DFT results

r2SCAN+rVV10 with HSE06 band edges run on 3R-MoSe2, interstitial Mo (Mo_{i}), in the growth that favours it most finished: formation energy with the Fermi level at midgap = 3.54 eV
PBEsol + SOC run on trigonal HgSb2 in P-3m1 finished: λe-ph = 0.72, proportion of the total e-ph coupling strength λ carried by the three lowest-lying branches = 51 %, SC transition temperature (Tc) = 2.1 K, Tc^aniso = 2.2 K, McMillan Tc = 2.3 K, Allen-Dynes superconducting critical temperature = 2.4 K
r2SCAN run on DyFeO3 orthoferrite finished: density ρ = 7.92 g/cm³, energy above the lowest-energy combination of other phases = -6 meV/atom [measured: density 7.84 g/cm³ (orthorhombic perovskite)]
r2SCAN run on orthorhombic Ni8ZnSi2 in Immm finished: second-order elastic constant C44 = 115 GPa, second-order elastic constant C55 = 103 GPa, second-order elastic constant C66 = 104 GPa
HSE06 run on trigonal Cs2ThCl6 in P-3m1 finished: calculated energy gap = 6.34 eV
PET-OMAD-S+D3(BJ) (machine-learned potential) run on phenacite-type Zn2GeO4, -2% uniaxial strain along [0001] (remark: without LO-TO splitting) finished: top zone-centre optical mode = 785 cm⁻¹ [measured: unstrained Zn2GeO4 (R-3): highest zone-centre phonon 802 cm⁻¹ (micro-Raman)]
HSE06 run on SiO2 in P6222, (11-22) surface, ending in O over Si, from the bulk band edges finished: surface IP = 9.94 eV [measured: SiO2 (amorphous): surface ionisation energy 9.4 eV]
r2SCAN run on LiSGaF (LiSrGaF6) in P-31c finished: shear elastic modulus = 28.8 GPa, elastic modulus (E) = 74.9 GPa, Poisson's coefficient ν = 0.30, density ρ = 3.89 g/cm³, modulus of hydrostatic compression = 62.8 GPa, universal anisotropy = 1.7
PET-OMat-S (machine-learned potential) run on orthorhombic Mg2La3Zn in Cmmm finished: lowest q = 0 optical phonon frequency ν_opt (minus sign if imaginary) = 31.82 cm⁻¹
r2SCAN run on Chevrel-phase Mo3S4 finished: resistivity at 300 K with current parallel to a = 500 μΩ cm, c-axis resistivity at 300 K = 540 μΩ cm
PBEsol run on orthorhombic TaVAu10 in Imm2 (remark: not the ground state) finished: net magnetic moment μ = 0.14 μB per atom
r2SCAN run on FeRh3Al4 in P4/mmm finished: shear elastic modulus = 111 GPa, elastic modulus (E) = 279 GPa, Poisson's coefficient ν = 0.25, density ρ = 7.58 g/cm³, modulus of hydrostatic compression = 189 GPa, universal anisotropy = 0.07
r2SCAN run on rhombohedral Sc4Cu2AgAl in R-3m finished: spectral extent of optical hyperbolicity = 0.00 eV, mean ε2 over 800–2500 nm (interband only, no Drude term) = 20
r2SCAN+rVV10 shifted to the HSE06 gap run on monoclinic Cs2NaBAs2 in C2/m finished: RI at 589 nm (along b) = 2.21, n at 589 nm along the indicatrix axis 49° from the crystallographic c axis = 2.80, refractive index at 589 nm for light polarized at 20° to a = 2.91
r2SCAN+rVV10 run on La5Sb2NSe in P4/mmm finished: n(Sb 5p) per atom summed over filled states = 3.7, occupied Sb 5p band centre relative to EF = -2.68 eV, n(N 2p) per atom summed over filled states = 3.8, occupied N 2p band centre relative to EF = -3.10 eV, n(Se 4p) per atom summed over filled states = 4.5, occupied Se 4p band centre relative to EF = -4.13 eV
r2SCAN+rVV10 run on trigonal PbBi4Te7 in P-3m1, (0001) surface plane finished: surface energy σ = 0.16 J/m²